| Formula | Symmetry | Case | Theory | Remark | Result | lab value |
|---|---|---|---|---|---|---|
| Nb2Hf2C3 | I4/mmm | on the lattice of Nb2W2C3 | r²SCAN | - | mean density of states in a window of roughly ±0.2 eV centred on EF 0.529 states/eV per atom | - |
| MgSc2S4 | No. 74 | - | a calculation of effective masses (r²SCAN on HSE06's structure, without spin-orbit coupling) | - | minimum eigenvalue of the hole effective-mass tensor 0.61 m0; mh* along the heaviest direction 1.92 m0; splitting between the top two valence bands at the VBM 0.08 eV; minimum energy separation to the next conduction band for states near the CBM 0.02 eV; minimum VB1–VB2 splitting over states near the VBM 0.02 eV; larger of the average electron and hole effective masses in r2SCAN 0.96 m0 | - |
| URhPdGaGe | No. 129 | - | r²SCAN | - | density 10.78 g/cc; E_hull (compound itself excluded from the hull) 65 meV/atom; atomization energy per atom 4.98 eV per atom; electronic density of states at the Fermi level N(EF) 0.88 per eV per atom | - |
| BaS2O7 | P1 | - | HSE | - | volume per atom 19 Å³ per atom | - |
| RuCoAl2 | No. 225 | -2.4% uniaxial strain along [111] | PET-OMat-S (machine-learned potential) | - | strain energy 7.307 meV/atom; stress along the uniaxial loading direction (positive for tension) -7.962 GPa | - |
| B2 MgAu | No. 221 | - | PET-OMat-S (machine-learned potential) | - | bulk modulus 81 GPa | - |
| CrBO3 | No. 167 | double counting: following, kelvin: 600 | PBEsol+DMFT at 600 K | - | percentage of magnetic-ion-derived states at the poorer edge of the DMFT gap Eg, reported as 0 if Eg is zero or set by a wide band 78 %; average long-lived magnetic moment of the Cr atoms from DMFT 3.0 μ_B | - |
| Cs2AgSbCl6 double perovskite | No. 225 | - | DD-RSH-CAM with spin-orbit coupling | - | calculated energy band gap 3.2 eV | - |
| InAl2BSb4 | No. 160 | - | r²SCAN | - | mean density of states in a window of roughly ±0.2 eV centred on EF 0.052 states/eV per atom | - |
| TlDy2SCl5 | No. 15 | - | GGA-PBE | - | formation energy per atom -2.0 eV per atom | - |
| BiScAl2N4 | No. 166 | - | PET-OMAD-S (machine-learned potential) | - | single-crystal elastic constant C44 114.6 GPa; VRH Poisson's ratio 0.258; longitudinal sound velocity vl (polycrystalline) 7.202 km s⁻¹; transverse acoustic velocity vT in polycrystalline form 4.115 km s⁻¹; θD from the mean sound velocity 614.0 K | - |
| RbAs2F7 | No. 5 | gap: G0W0 | the Bethe-Salpeter equation (on r²SCAN's bands, from G0W0's gap) | - | calculated first bright exciton energy (based on the G0W0 gap) 6.79 eV | - |
| Sb2AlNAs2 | No. 119 | - | PET-MAD-S 1.6 (machine-learned potential) | doubtful: it relaxed to a cell whose proportions differ from the given one's by over 8% | volume per atom 23 Å³ per atom | - |
| Na3MoO3F3 | R3 | - | DD-r²SCANH with spin-orbit coupling | - | calculated energy band gap 8.1 eV | - |
| GaAs | - | at 4 GPa | PET-OMAD-S (machine-learned potential) | without LO-TO splitting | highest optical phonon frequency at Γ 276 cm-1 | GaAs (F-43m) at ambient pressure: highest zone-centre phonon 268.2 cm⁻¹ (far-infrared ellipsometry) |
| Ca4Mn3SnO12 | No. 14 | - | r²SCAN+U | - | largest local moment 2.64 μ_B; volume magnetization μ0M 0.48 T; energy advantage of parallel spin alignment over the best alternative arrangement 3.6 meV per magnetic atom | - |